Simulation summary

Compound & Space group & Case & Functional & Remark & Result & experiment \\
\hline
NbOBr2 & C2/m & gap: HSE06, wavelength: 589, thickness: 500 & DFT-r2SCAN & - & calculated Kane energy of the transition across the least direct gap 0.00 eV & - \\
(100)-oriented PbSnSTe surface & Pmmn & 4.4 Å thick film & DFT-PBE & - & calculated smallest direct gap 0.803 eV & - \\
ThBe2H2 & P-3m1 & - & DFT-r2SCAN & - & net magnetic moment 0.00 μB/atom & - \\
BaCu2Se2 & I4/mmm & - & DFT-PBEsol & - & lowest optical phonon at the zone centre (negative if imaginary) 52.80 cm⁻¹ & - \\
UGeSe & P4/nmm & - & DFT-r2SCAN & - & shear modulus 52.5 GPa; Young's modulus 130 GPa & - \\
NaH & Fm-3m & - & DFT-PBE & - & shear modulus 19.4 GPa; Young's modulus 46 GPa & - \\
alpha-GeSe & - & 2D slab, 1-layer-thick film & rev-vdW-DF2 & doubtful & cleavage energy 0.46 J/m2 & - \\
RbYS2 & R-3m & - & DFT-HSE06 & - & calculated band gap 3.30 eV & RbYS2 (R-3m): band gap 4.04 eV (doped, band edge in photoluminescence excitation) \\
K3Ru4P5 & P2_1/m & - & r2SCAN+rVV10 & - & density 4.23 g/cm³; energy above competing phases 56 meV/atom; cohesive energy 4.57 eV/atom; states at Fermi level 0.36 per eV per atom & - \\
T2-MgAl2C2 & P-3m1 & - & GW (G₀W₀@PBE) & - & calculated band gap 2.45 eV & - \\
(100)-oriented AuCuSn8 surface & C222 & 10.0 Å thick film & MACE-MPA-0 (machine-learned potential) & - & surface energy 0.42 J/m2 & - \\
MgIn2Se4 & P-42m & - & DFT-r2SCAN & - & formation energy -0.93 eV/atom & - \\
Nowotny–Juza LiZnAs & - & P = 4 GPa & PBEsol+U & - & volume 15.8 Å³/atom & - \\
HgZn2S3 & P3m1 & - & DFT-PBEsol & - & hole mass (harmonic mean over directions) 0.278 m_e; shear modulus (Hill average) 25.71 GPa; Young's modulus (Hill average) 68.74 GPa; elastic constant C11 105.7 GPa; elastic constant C12 48.95 GPa & - \\
zinc-blende BeS & F-43m & at 12 GPa & DFT-PBEsol & - & lattice constant a 4.689 Å; density 2.647 g/cm³; mean distance to the nearest neighbour 2.030 Å; shortest distance from Be to its first shell of neighbours 2.030 Å; longest distance from Be to its first shell of neighbours 2.030 Å; change in volume -9.679 % & BeS (ZnS type, F-43m) at ambient pressure: density 2.36 g/cm³; BeS (sphalerite, F-43m) at ambient pressure: a = 4.865 Å (298 K) \\
Al3RhO6 & R-3 & - & r2SCAN+rVV10 & - & density 5.17 g/cm³; energy above competing phases 50 meV/atom; cohesive energy 6.13 eV/atom & - \\